DFT results

zinc telluride (ZnTe) [P6_422, #181] by r2SCAN+rVV10 -> electron band mass 0.19 m_e [observed: ZnTe (phase not stated): electron mass = 0.122 m_e (3.5 K, cyclotron resonance)]
RbK2P (rubidium potassium phosphide) [Fm-3m, #225] by PBEsol+D3(BJ)-ATM -> softest optical mode frequency at q = 0 (negative if unstable) 84.46 cm⁻¹, average ε∞ 6.138, zero-frequency electronic refractive index (directional average) 2.478, double refraction (ne − no) 0.000
Au4Sb [I4/m] by r2SCAN -> computed energy gap 0.00 eV
bismuth selenoiodide (BiSeI) [P2_1/m, #11] by LDA (remark: doubtful: it relaxed to a cell whose proportions differ from the given one's by over 8%; without LO-TO splitting) -> top zone-centre optical mode 178 cm⁻¹ [observed: BiSeI (Pnma): highest zone-centre phonon = 181 cm⁻¹ (film, Raman)]
intermetallic MgYAl [P-62m, #189] by HSE12s -> computed energy gap 0.00 eV
AgZnF6 [R-3] by r2SCAN -> largest phonon frequency in the Brillouin zone 591 cm⁻¹, frequency of the highest longitudinal optical (LO) mode at the Γ point 585 cm⁻¹, centroid of the phonon DOS 258 cm⁻¹, TD derived from the average phonon frequency 495 K, maximum phonon gap width Δω_max 26 cm⁻¹, zero-point vibrational energy 48.0 meV/atom
lanthanum tritelluride (LaTe3) [Cmcm, #63] by r2SCAN+rVV10 -> elastic stiffness C11 99.5 GPa, elastic stiffness C12 13.4 GPa, elastic stiffness C13 58.0 GPa, elastic stiffness C22 52.2 GPa, elastic stiffness C23 13.8 GPa, elastic stiffness C33 98.4 GPa
intermetallic Ti4Ga3Hg [I4/mmm, #139] by LDA -> density of states N(E) averaged over approximately EF ± 0.2 eV 0.800 states/eV per atom